Simulation summary

1. amorphous carbon-hydrogen (70 at.% C and 30 at.% H, 2.146 g/cc): r2SCAN+rVV10 (remark: a learned potential made the glass; this method failed its lab check; its conductivities tend to be low) κAF(600 K) 1.97 W m⁻¹ K⁻¹
2. NaB3O3(OH)4 [C2/c]: r2SCAN bulk modulus K 36 GPa
3. Ag5Au4Sn [C2/m]: r2SCAN mean Bader charge on silver atoms 0.11 e, mean Bader charge on gold atoms -0.27 e, mean Bader charge on tin atoms 0.51 e
4. RbAlSi [P-6m2]: GAM stiffness matrix element C13 3.16 GPa, stiffness matrix element C33 47.27 GPa, stiffness matrix element C44 11.61 GPa, ν (Hill average) 0.216, longitudinal wave speed cL in a polycrystal 4.986 km s⁻¹, isotropic aggregate VS 3.000 km s⁻¹
5. LiF(100)/YCuS2(100) stack: r2SCAN+rVV10 with HSE06 band edges ΔEv (LiF relative to YCuS2) -4.77 eV, ΔEc (LiF relative to YCuS2) 4.43 eV
6. Ce5Si3 [P6_3/mcm]: r2SCAN nearest-neighbour Ce–Si distance 3.01 Å, dNN(Ce–Ce) 3.15 Å
7. Zr3GeB [Cmcm]: r2SCAN imaginary dielectric function ε2 (interband only) at 3 eV 14, imaginary dielectric function ε2 (interband only) at 5 eV 9.7
8. PdPtTeO6 [P-31c], temp. 600 K: r2SCAN lattice contribution to the thermal conductivity parallel to a 8.8 W m⁻¹ K⁻¹, phonon thermal conductivity along b 8.8 W m⁻¹ K⁻¹, lattice thermal conductivity along [001] 4.5 W m⁻¹ K⁻¹
9. Pb5SSe2Te2 [C2/m], neutral Se vacancy, 30-atom cell: HSE06 calculated widest gap in the density of states around EF 0.923 eV, calculated E_LUMO − E_HOMO 0.923 eV
10. chalcopyrite CuGaSe2 [I-42d], holes: r2SCAN with spin–orbit coupling (remark: The undoped crystal's own electrons and holes change the coefficient by 10 μV/K or more up to 10¹⁸ per cm³ at 600 K and up to 10¹⁹ at 900 K, and the second set's often at heavier doping and lower temperature too. Those values, of which some even have their sign reversed, hang on the gap, and on giving electrons and holes the same relaxation time. r2SCAN usually makes a gap too narrow. HSE06 gives these bands a gap of 1.30 eV) maximum power factor divided by relaxation time at 300 K with a Seebeck coefficient magnitude of at least 100 μV/K 11 ×10¹⁰ W/(m K² s)
11. SrMg2Te3 [P-3m1]: HSE06 calculated minimum direct band gap 2.392 eV, orientationally averaged effective hole mass (harmonic average) 0.308 m0
12. Au4In3Sb [Pmm2]: r2SCAN V/N 21.6 Å³ per atom
13. LaY3O4F4 [I4mm]: PBEsol static k value 15.3
14. K-phase YSiO2N [C2/c], substitutional F impurity at the O site (F_O), 8f (0.14, 0.15, 0.2), growth conditions giving the lowest defect formation energy: r2SCAN with HSE06 band edges (remark: further charges may be stable; By its imaginary polar vibration the perfect crystal would distort at 0 K, and these numbers are for the undistorted form) defect formation energy ΔHD,q (q = +1, EF = EV) -2.50 eV, defect formation energy ΔHD,q (q = 0, EF = EV) 2.34 eV, defect formation energy ΔHD,q (q = -1, EF = EV) 5.83 eV
15. CaCuP [P63/mmc]: PBEsol V/N 17.8 Å³ per atom
16. Ta [Im-3m]: r2SCAN rms electron speed at EF 0.67 ×10⁶ m/s, Allen–Dynes logarithmically averaged phonon energy 12 meV, coupling-weighted RMS phonon energy 14 meV, Eliashberg function moment 2∫ω α²F(ω) dω 190 meV², phonon energy at which the cumulative electron-phonon coupling λ(ω) reaches half its total 13 meV, highest phonon energy ħω_max 21 meV
17. Gd2VO4(PO4) [I-4m2]: r2SCAN effective mass of holes in the a–b plane 4.8 m0, c-axis hole effective mass 9.7 m0
18. Hf5O2N5 [C2/m]: r2SCAN single-crystal elastic constant C44 78.5 GPa, single-crystal elastic constant C55 148 GPa, single-crystal elastic constant C66 188 GPa, single-crystal elastic constant C15 -26.7 GPa, single-crystal elastic constant C25 -7.3 GPa, single-crystal elastic constant C35 -0.9 GPa
19. (001)-oriented Sc7C5 surface [C2/m], Sc-terminated, with C beneath: r2SCAN average surface energy of the two slab faces 1.23 J m-2, mean surface stress (fxx + fyy)/2 (tension positive) -0.2 N/m
20. KLuCr2O8 [P-3m1]: r2SCAN shifted to the HSE06 gap ordinary-ray index of refraction at a wavelength of 589 nm 2.01, c-axis refractive index at 589 nm 2.03
21. Ca(SCN)2 [C2/c]: the RPA on formation and cohesion (on r2SCAN's orbitals) E_coh (RPA) 4.89 eV per atom, RPA formation energy -0.49 eV per atom
22. Bi3ScO7 [C2221]: HSE06 with spin–orbit coupling intrinsic thermopower at 300 K -157 uV/K, intrinsic thermopower at 600 K -90 uV/K, intrinsic thermopower at 900 K -54 uV/K
23. Nb2NiAl3 [R-3m]: PET-OMat-S (machine-learned potential) V/N 15.0 Å³ per atom
24. spinel ZnGa2O4, uniaxial [111] strain of -0.5%: r2SCAN lowest ω_opt(Γ) (< 0 if imaginary) 132.9 cm⁻¹, average ε∞ 3.841, orientationally averaged refractive index in the long-wavelength limit 1.960, ne − no -0.005 [experimental value: unstrained ZnGa2O4 (Fd-3m): electronic permittivity 3.78 (single crystal, infrared ellipsometry); unstrained ZnGa2O4 (spinel, Fd-3m): refractive index 1.936 (single crystal, at 800 nm, ellipsometry)]